Computed values

Calculations on Li2PdRhF8 (space group Cmmm) with r2SCAN meta-GGA yield an effective density of states at the valence band edge at 300 K of 1.2e+21 per cm³, a separation of the two highest valence bands in the VBM spin channel of 0.03 eV and a ΔE to VB top of opposite spin of 0.02 eV.

With r2SCAN+rVV10, we obtain for C5H4N2O5Pb (space group P21/c) a B/G ratio of 3.13, a longitudinal sound velocity v_L of 3.99 km s⁻¹, a sound velocity v_T (shear mode) of 1.89 km s⁻¹, a mean sound velocity v_m of 2.12 km s⁻¹, a θ_D of 294 K and a lower limit of lattice thermal conductivity of 0.93 W/mK.

Calculations on Mg2Ni3O6 (space group C2, monoclinic) with r2SCAN+U (remark: the magnetic order is undecided) yield a largest site-resolved magnetic moment of 1.63 μ_B, a saturation magnetization of 0.00 T and a lowest energy among non-FM spin configurations, referenced to FM of -30 meV per magnetic atom.

With BLYP, we obtain for SrBi2O6 (space group P-31m, trigonal) a mean atomic volume of 17.4 Å^3/atom. Measurements on SrBi2O6 (P-31m) find a volume of 15.77 Å³/atom (diffraction).

With HSE06 hybrid DFT, we obtain for the (11-20) surface plane of CoCu3Al6 (space group P3m1, trigonal) (8.1 Å thick) a calculated band-gap energy of 0.00 eV.

Calculations on O (space group Cmcm) (at 3 GPa) with DFT-LDA yield a min. optical phonon freq. at Γ (imag. as negative) of 155.7 cm⁻¹.

Calculations on K2H2Te (space group C2/c, monoclinic) with MACE-MPA-0 (machine-learned potential) yield a ΔH_f of -0.67 eV per atom.

Calculations on conduction-band electrons in YSbSe3 (space group P21/m, monoclinic) with HSE06+SOC yield a Seebeck coefficient at 300 K and a carrier concentration of 1e+18 cm⁻³ of -480 uV/K, a Seebeck coefficient at 300 K and a carrier concentration of 1e+19 cm⁻³ of -284 uV/K, a Seebeck coefficient at 300 K and a carrier concentration of 1e+20 cm⁻³ of -104 uV/K and a Seebeck coefficient at 300 K and a carrier concentration of 1e+21 cm⁻³ of -21 uV/K.

With r2SCAN meta-GGA, we obtain for the (201) surface of AcAsS (space group P4mm) (remark: may be polar) a γ_surf of 0.70 J m⁻².

With r2SCAN-L, we obtain for CrMoAs2 (space group Pmc21, orthorhombic) (at a pressure of 8 GPa) a DOS near E_F (about ±0.2 eV) of 0.751 states/eV per atom.

With r2SCAN+U shifted to the HSE06 gap, we obtain for Li4CrReO6 (space group C2, monoclinic) a calculated offset of the absorption onset above the band gap of 0.08 eV, a direct absorption edge (α = 10 μm⁻¹) of 1.89 eV, a direct optical absorption coefficient α at λ = 589 nm of 2.7 per μm and an ideal PCE at 0.5 μm absorber thickness (direct transitions only) of 16.7 %.

Calculations on p-type carriers in ordered In0.5Al0.5N (space group Pna21, orthorhombic) with r2SCAN+SOC yield a maximum PF/τ at 300 K of 17 ×10¹⁰ W/(m K² s), a maximum PF/τ at 600 K of 40 ×10¹⁰ W/(m K² s) and a maximum PF/τ at 900 K of 53 ×10¹⁰ W/(m K² s).

Calculations on Pd2BiSb (space group P-6m2, hexagonal) with r2SCAN meta-GGA yield a ρλ along the worst axis of 10.9 ×10⁻¹⁶ Ω m².

With HSE06 hybrid DFT, we obtain for Ta2VO6 (space group P42/mnm, tetragonal) a largest site-resolved magnetic moment of 2.18 μ_B, a saturation magnetization of 0.00 T and a lowest energy among non-FM spin configurations, referenced to FM of -7 meV per magnetic atom.

With r2SCAN meta-GGA, we obtain for a-Fe55Ta15B30 (at.%) (remark: a learned potential made the glass) a volumetric mass density of 9.500 g/cm^3 and an energy of formation ΔE_f of -0.069 eV per atom.

Calculations on VN2F4 (space group P-1, triclinic) with r2SCAN+D3(BJ) yield a ΔH_f of -2.17 eV per atom.

With r2SCAN meta-GGA, we obtain for Mg3ZnAl3Ge2 (space group P-62m, hexagonal) an EFG tensor eigenvalue V_zz for Mg of 0.26 ×10²¹ V/m², a magnesium electric field gradient (EFG) asymmetry parameter of 0.04, a magnitude of e²qQ/h at the Mg site of 1.27 MHz, a maximum magnesium nuclear quadrupole resonance (NQR) frequency of 0.381 MHz, an EFG tensor eigenvalue V_zz for Zn of -1.06 ×10²¹ V/m² and a zinc electric field gradient (EFG) asymmetry parameter of 0.00.

With r2SCAN meta-GGA, we obtain for Y2Ni2Si2C (space group C2/m, monoclinic) a ρλ along the worst axis of 21.3 ×10⁻¹⁶ Ω m².

Calculations on mercury at the cadmium position (HgCd) (site 3 of 3) in MgCd3Zn4O8 (space group Pm, monoclinic) (1 out of 6) with SevenNet-0 (machine-learned potential) yield a substitution energy E_sub of 1.73 eV.

Calculations on Ba4PdSn (space group C2/c, monoclinic) with r2SCAN meta-GGA yield a mean atomic volume of 44.3 Å^3/atom.

With r2SCAN meta-GGA, we obtain for FrCdCl3 (space group Pm-3m, cubic) (strained +1.5% in shear between [110] and [001]) (remark: without LO-TO splitting) an ω_max(Γ) of 222 cm⁻¹.

With HSE06 hybrid DFT, we obtain for Ca4CdSe5 (space group R-3m) a calculated band-gap energy of 3.05 eV.

Calculations on Ni4Ta2O9 (space group P-3c1) (at 600 K) with r2SCAN+U yield a phonon frequency below which 50% of the heat is carried of 59 cm⁻¹ and a phonon frequency below which 90% of the heat is carried of 124 cm⁻¹.

With r2SCAN meta-GGA, we obtain for Nb2FeCo9 (space group P4/mmm, tetragonal) an energy width ΔE of the hyperbolic window of 0.00 eV and an average interband ε₂ between 800 and 2500 nm of 51.

With r2SCAN meta-GGA, we obtain for Zn3S2Te (space group I-4m2) (-1.5% uniaxial strain along [001], other dimensions held) a strain energy of 1.520 meV/atom and a tension-positive uniaxial stress of -1.278 GPa.

Calculations on CaRh2 (space group Fd-3m) with r2SCAN meta-GGA yield an electron–phonon coupling constant λ of 1.76, a Σλ_ν/λ for the three lowest phonon branches (ν = 1–3) of 58 %, a superconducting T_c of 17 K, an anisotropic T_c of 17 K, a McMillan superconducting critical temperature of 15 K and a Tc (Allen-Dynes) of 17 K. Experiment gives CaRh2 (Fd-3m) an electron–phonon coupling constant of 0.63 (polycrystal, by McMillan's formula, McMillan equation) and a superconducting temperature of 6.4 K (C15).

Calculations on WRu2Ir (space group Amm2, orthorhombic) with r2SCAN meta-GGA yield a n(W 5d) per atom summed over filled states of 4.8, a tungsten 5d band centre (filled states only, Fermi level at zero) of -3.14 eV, a n(Ru 4d) per atom summed over filled states of 7.2, a ruthenium 4d band centre (filled states only, Fermi level at zero) of -2.90 eV, a n(Ir 5d) per atom summed over filled states of 7.8 and an iridium 5d band centre (filled states only, Fermi level at zero) of -3.76 eV.

Calculations on stannite-type CuMn2InSe4 (space group I-42m) (-2.25% biaxial strain in the (001) plane) with r2SCAN meta-GGA yield a calculated band-gap energy of 1.21 eV.

With PET-MAD-S 1.6 (machine-learned potential), we obtain for the (010) surface plane of Ca2Pt2GaSn3 (space group Cm, monoclinic) (10.9 Å thick) a γ_surf of 0.98 J m⁻².

Calculations on Ag2HfTeO6 (space group Fm-3m, cubic) with r2SCAN meta-GGA yield a m_e* (DOS) of 0.32 m0, a conduction band effective density of states N_c at 300 K of 4.6e+18 per cm³, an energy separation to the next conduction band of 1.82 eV, an effective hole mass of 3.4 m0, a density of states effective mass of holes of 6.9 m0 and an effective density of states at the valence band edge at 300 K of 4.6e+20 per cm³.

Calculations on Ag2BeSiTe4 (space group I-4, tetragonal) with r2SCAN+rVV10 yield a band gap pressure coefficient of 16.9 meV/GPa, a calculated derivative of the band gap with respect to ln V of -0.89 eV, a calculated logarithmic volume derivative of the minimum direct bandgap of -2.66 eV and a B of 52.7 GPa.

With r2SCAN with HSE06 band edges, we obtain for the barium vacancy (VBa) in BaMg3TiN4 (space group Cm, monoclinic) a trap level E_t − E_v (−/2−) of 0.91 eV and a trap depth E_c − E_t (−/2−) of 2.42 eV.